DFT results

Cu2O in Pn-3m
functional: DFT-r2SCAN
mh* (Fröhlich model): 1.1 m_0
electron effective mass in the Fröhlich model: 0.93 m_0

La4SiSbSe2 in P2/m
functional: r2SCAN+rVV10
number of electrons in occupied 5d states per La atom: 2.0
EF-referenced center of mass of the occupied La 5d partial DOS: -2.66 eV
number of electrons in occupied 4f states per La atom: 0.2
EF-referenced center of mass of the occupied La 4f partial DOS: -1.97 eV
number of electrons in occupied 3p states per Si atom: 3.1
EF-referenced center of mass of the occupied Si 3p partial DOS: -1.26 eV

AgAuSb4 in P2/m
functional: r2SCAN+rVV10
ε″ (interband, 3 eV): 7.0
ε″ (interband, 5 eV): 2.2

Fr2RbSb in F-43m
functional: r2SCAN+rVV10
shear elastic modulus: 6 GPa
Young's modulus: 16 GPa

SrCa5S6 in C2/m, La dopant on a Ca site (La_Ca), at (x, y, z) = (0, 0.33, 0), Wyckoff 4g
functional: r2SCAN with HSE06 band edges
remark: further charges may be stable
(+/0) donor level above the valence band: 3.38 eV
(+/0) donor level below the conduction band: 0.05 eV

Ra2CeO4 in Pbam
functional: DFT-r2SCAN
distance to the convex hull: 23 meV/atom
cohesive energy (E_coh): 5.72 eV per atom
mass per unit volume: 7.89 g/cc
ΔHf (incl. SOC): -3.114 eV per atom

Y8Ti5Tc3O28 in R-3m
functional: r2SCAN+U
mass per unit volume: 5.38 g/cc
energy relative to competing phases: 1 meV/atom

hexagonal GaS(0001)/tetragonal MgF2(100) stack
functional: r2SCAN+rVV10
work of separation per unit area: 0.20 J m⁻²
d_min (film–substrate): 3.11 Å
dipole-induced potential shift at the interface: -0.09 eV

wurtzite ZnO, Mg–Al defect pair (Mg_Zn–Al_Zn)
functional: DFT-HSE06
remark: shallow levels aren't counted
energetically favoured charge state throughout the gap: 1 e

Mg6SnO8 in Fm-3m, Li on Mg's site
functional: DD-RSH-CAM
remark: further charges may be stable; The perfect crystal gains by a distortion that a defect or a carrier set off in another calculation, so it is probably unstable at 0 K, and these numbers are for the undistorted form
(0/-) acceptor level above the valence band: 1.96 eV
(0/-) acceptor level below the conduction band: 5.55 eV

La2Rh2In in P4/mbm
functional: DFT-r2SCAN
avg. Bader vol. (La): 21.5 Å^3
avg. Bader vol. (Rh): 23.8 Å^3
avg. Bader vol. (In): 26.4 Å^3

Y4ScIr5 in P4/mmm
functional: DFT-r2SCAN
Fermi-level density of states g(EF) in the presence of SOC: 0.29 per eV per atom
cohesive energy per atom with spin-orbit coupling (SOC): 6.10 eV per atom

Y2C2Te in C2/m
functional: r2SCAN+rVV10
mass per unit volume: 5.55 g/cc
energy relative to competing phases: 20 meV/atom
cohesive energy (E_coh): 6.28 eV per atom
electronic DOS g(EF): 0.35 per eV per atom

Hf3Pd4In2 in P-3m1
functional: DFT-r2SCAN
ε″ (interband, 3 eV): 12
ε″ (interband, 5 eV): 9.8

zinc blende HgTe, (001)-plane biaxial strain: -1.5%
functional: DFT-r2SCAN
volume per atom: 35.2 Å^3/atom
experiment: unstrained HgTe (F-43m): volume = 33.70 Å³/atom (diffraction)

rhombohedral LiNbO3 in R3c, In dopant on a Li site (In_Li), optimal growth conditions for forming the defect
functional: r2SCAN with HSE06 band edges
remark: further charges may be stable
formation energy at the VBM for charge state +2: -6.68 eV
formation energy at the VBM for charge state +1: -2.26 eV

Ni5AlSi2 in Pbam
functional: DFT-r2SCAN
intraband plasma frequency: 3.88 eV
RMS Fermi velocity: 3.68 ×10⁵ m/s
ρ0 × λ: 13.3 ×10⁻¹⁶ Ω m²
lowest Drude plasma frequency: 3.50 eV
maximum Drude plasma frequency: 4.55 eV
ρ × λ (best axis): 11.0 ×10⁻¹⁶ Ω m²

Ir8In in I4/mmm
functional: DFT-r2SCAN
Fermi-level density of states: 1.11 per eV per atom

CsRbCd2Sb2 in P-3m1
functional: r2SCAN+rVV10
in-plane (ab) hole effective mass: 0.22 m_0
effective mass of holes in the c direction: 4.0 m_0

Ni5CoSe8 in F-43m
functional: DFT-r2SCAN
volume per atom: 17.9 Å^3/atom

CaSnSe2 in P4/mmm
functional: r2SCAN+rVV10
electric field gradient Vzz at Ca: 0.12 ×10²¹ V/m²
Ca-site field-gradient asymmetry parameter: 0.00
size of the Ca NMR quadrupolar coupling CQ: 0.119 MHz
highest Ca NQR frequency: 0.025 MHz

RbKReBr6 in P-31c
functional: r2SCAN+rVV10
E_f: -1.10 eV per atom

C9H9ClN4O in P-1
functional: r2SCAN+rVV10
dNN(H–N): 1.02 Å
dNN(C–H): 1.08 Å
dNN(C–O): 1.23 Å
dNN(C–N): 1.30 Å
distance between nearest carbon atoms: 1.39 Å
dNN(C–Cl): 1.74 Å

F-43m ZnSe(110) on P42/mnm GeO2(110)
functional: r2SCAN+rVV10
work of separation per unit area: 0.31 J m⁻²
d_min (film–substrate): 2.11 Å
dipole-induced potential shift at the interface: 0.03 eV

Ru2Al3 in I4/mmm
functional: DFT-r2SCAN
first moment of the normalized ruthenium partial phonon density of states: 188 cm^-1
first moment of the normalized aluminum partial phonon density of states: 310 cm^-1

Ti6SiN4 in Cmcm
functional: DFT-r2SCAN
unscreened plasma energy of the conduction electrons: 3.15 eV
minimum Drude plasma frequency over polarization directions: 2.72 eV
ħω of the lowest plasmon: 16.23 eV
−ε′/ε″ (633 nm): 0.25
total solar absorptance of an opaque surface: 40 %
daylight transmittance of a 10 nm film: 24 %

R-Nb2O5, electron trapped by its own lattice distortion
functional: DFT-r2SCAN
remark: no self-trapped carrier was found
stabilisation energy of the self-trapped state: 0.00 eV

InTe in C2/m
functional: r2SCAN+rVV10
computed band gap: 1.07 eV
experiment: InTe (I4/mcm): band gap = 0.22 eV (polycrystal, optical absorption)

cubic C(110)/rhombohedral double perovskite Ba2BiSbO6(10-14) stack
functional: r2SCAN+rVV10
d_min (film–substrate): 1.37 Å

CuAsSe in P-3m1
functional: DFT (LDA)
remark: without LO-TO splitting
highest optical phonon frequency at Γ: 272 cm^-1

Ca2Pt4Zn3Al in P-4m2
functional: DFT-r2SCAN
Fermi-level density of states g(EF) in the presence of SOC: 0.32 per eV per atom
cohesive energy per atom with spin-orbit coupling (SOC): 4.09 eV per atom

FrKTe4 in P4/mmm
functional: r2SCAN+rVV10
Fermi-level density of states: 0.27 per eV per atom